r2SCAN meta-GGA run on W2Re2CN (space group P-6m2) finished: bulk modulus B = 399 GPa
r2SCAN meta-GGA run on CuAgGa2Br8 (space group C2), at 1.5 GPa finished: static dielectric constant ε0 = 5
HSE06 + SOC run on ScAs3O9 (space group Cc), holes (remark: The holes are so heavy that they may hop rather than move in bands, which the calculation assumes) finished: Seebeck coefficient at 600 K and a carrier concentration of 1e+18 cm⁻³ = 766 uV/K, Seebeck coefficient at 600 K and a carrier concentration of 1e+19 cm⁻³ = 568 uV/K, Seebeck coefficient at 600 K and a carrier concentration of 1e+20 cm⁻³ = 369 uV/K, Seebeck coefficient at 600 K and a carrier concentration of 1e+21 cm⁻³ = 167 uV/K
r2SCAN meta-GGA run on Zr2IrZn16 (space group R3m) finished: R at λ = 450 nm = 49 %, R at λ = 550 nm = 50 %, R at λ = 633 nm = 54 %, R at λ = 650 nm = 55 %
r2SCAN+rVV10 run on a-(SnO2)0.397(In2O3)0.192(Ga2O3)0.178(SiO2)0.233 (remark: a learned potential made the glass; this method failed its lab check; its conductivities tend to be low) finished: thermal conductivity at 300 K from Allen-Feldman theory = 0.676 W m-1 K-1, thermal diffusivity at 300 K = 0.290 mm²/s
r2SCAN meta-GGA run on orthorhombic perovskite calcium iridate(001) surface finished: surface energy γ = 1.5 J/m2
r2SCAN meta-GGA run on Sr2Ag4ZnGa3 (space group P-4m2) finished: atomic volume = 22 A^3/atom
HSE06 hybrid DFT run on W2AlRh (space group Pmm2) (remark: without LO-TO splitting) finished: ω_max(Γ) = 342 cm⁻¹
r2SCAN meta-GGA run on FeCoB2 (space group P2_1/m) finished: crystal density = 7.24 g cm⁻³, E_compound − E_competing phases = 39 meV/atom, D(EF) = 0.46 per eV per atom
r2SCAN meta-GGA run on Y2Rh3Ge(01-12) surface (space group R-3m), Y termination above 2 Rh finished: E_vac − EF = 3.1 eV
r2SCAN meta-GGA run on CdZn3Se2Te2 (space group Pm), -2.4% biaxial strain in the (010) plane finished: atomic volume = 26 A^3/atom
r2SCAN and r2SCAN+rVV10 run on AgBiP2S6 (space group P-1) finished: electronic part of the relative permittivity (εel) = 7.57, ionic permittivity = 16.9, index of refraction (n) = 2.75, Δn = 0.372, sub-gap reflectivity R = 0.218, electronic polarisability = 35.9 Å³ per formula unit
HSE06 + SOC run on RbBiSiS4 (space group P2_1/c), negative charge carriers (e⁻) finished: Seebeck coefficient at 300 K and a carrier concentration of 1e+18 cm⁻³ = -545 uV/K, Seebeck coefficient at 300 K and a carrier concentration of 1e+19 cm⁻³ = -348 uV/K, Seebeck coefficient at 300 K and a carrier concentration of 1e+20 cm⁻³ = -160 uV/K, Seebeck coefficient at 300 K and a carrier concentration of 1e+21 cm⁻³ = -25 uV/K
r2SCAN+U run on Na2BaMn(PO4)2 (space group P-3m1) finished: energy above the convex hull = 2 meV/atom, crystal density = 3.97 g cm⁻³
r2SCAN+rVV10 run on C15H9Br3N2O2 (space group P1) finished: mean Bader basin volume V_Bader of C = 9.6 Å^3, mean Bader basin volume V_Bader of H = 5.7 Å^3, mean Bader basin volume V_Bader of O = 17.3 Å^3, mean Bader basin volume V_Bader of N = 12.4 Å^3, mean Bader basin volume V_Bader of Br = 35.2 Å^3
r2SCAN meta-GGA run on beta-Na2CuP2O7 (remark: without LO-TO splitting) finished: ω_max(Γ) = 1199 cm⁻¹
r2SCAN meta-GGA run on LuRu2Si2 (space group I4/mmm) finished: principal component of the electric field gradient at the lutetium site = -21.2 ×10²¹ V/m², EFG asymmetry parameter η at the Lu site = 0.00, magnitude of the Lu quadrupole coupling constant = 1792 MHz, highest pure quadrupole resonance frequency of lutetium = 384 MHz, principal component of the electric field gradient at the ruthenium site = 6.29 ×10²¹ V/m², EFG asymmetry parameter η at the Ru site = 0.00
HSE06 hybrid DFT run on diamond-cubic germanium (space group Fd-3m), oxygen-boron pair (O_i–B_Ge) finished: Eb (isolated defects minus complex) for B_Ge^{1-} + O_i^{0} -> (B_Ge-O_i)^{1-} = 0.99 eV
r2SCAN+rVV10 shifted to the HSE06 gap run on KTlCdBr6 (space group P312) finished: index of refraction at 589 nm for light polarized perpendicular to the c-axis = 2.06, nc(589 nm) = 2.02
r2SCAN+rVV10 run on C8H8Br2 (space group P2_1/c) finished: average on-site harmonic force constant for carbon = 743 N/m, average on-site harmonic force constant for hydrogen = 224 N/m, average on-site harmonic force constant for bromine = 131 N/m
WC run on B2 strontium monoxide finished: computed smallest direct gap = 2.797 eV; vs experimental value: SrO (Fm-3m): smallest direct gap = 5.79 eV (at X, at an unstated temperature, by optical measurements, on a single crystal)
r2SCAN+rVV10 run on Li2HfP2 (space group P-3m1) finished: G = 57 GPa, modulus of elasticity = 135 GPa
r2SCAN meta-GGA run on Sc6SbSe5 (space group C2/m) finished: bulk modulus B = 84 GPa
r2SCAN+U run on BiMnO3 (space group C2/c) finished: effective valence band density of states (300 K) = 3.6e+19 cm⁻³, splitting between the top valence band and the next same-spin band = 0.50 eV, energy spacing ΔE between the α- and β-spin valence-band tops = 1.39 eV
HSE06 hybrid DFT run on Ce3Tb5N8 (space group R-3m) (remark: 4f moments left out) finished: highest Ce on-site moment magnitude within atom-centered spheres = 0.81 μ_B
r2SCAN meta-GGA run on Gd3Al (space group Pm-3m) finished: average energy of a set of vacancies = 1.65 eV
r2SCAN meta-GGA run on RhPtSn2 (space group Pmc21) finished: second-order elastic constant C11 = 160 GPa, second-order elastic constant C12 = 83.9 GPa, second-order elastic constant C13 = 137 GPa, second-order elastic constant C22 = 120 GPa, second-order elastic constant C23 = 125 GPa, second-order elastic constant C33 = 231 GPa
r2SCAN+rVV10 run on C9H14CdKN3O10 (space group P-1) finished: average K Bader charge = 0.90 e, average Cd Bader charge = 1.34 e, average C Bader charge = 1.10 e, average O Bader charge = -1.26 e, average N Bader charge = -1.30 e, average H Bader charge = 0.31 e
r2SCAN meta-GGA run on La2RuSi2 (space group C2/m), 99Ru nuclear gamma resonance (NGR) spectrum finished: Ru isomer shift δ (vs. Ru metal) = -0.29 mm/s, Ru Mössbauer quadrupole coupling constant e²qQ = -0.26 mm/s
r2SCAN meta-GGA run on Hf2NiRuSb2 (space group I-42d) finished: bulk modulus B = 148 GPa
vdW-DF3-opt1 run on NbMo2Se2Te4 (space group P3m1) finished: density of states within about 0.2 eV of the Fermi energy = 0.505 states/eV per atom
r2SCAN meta-GGA run on strontium mononitride (space group C2/m), at 300 K finished: force from third-order IFCs as % of that from second-order IFCs at classical thermal displacements = 21, percent of lattice heat conduction due to interband phonon tunneling = 4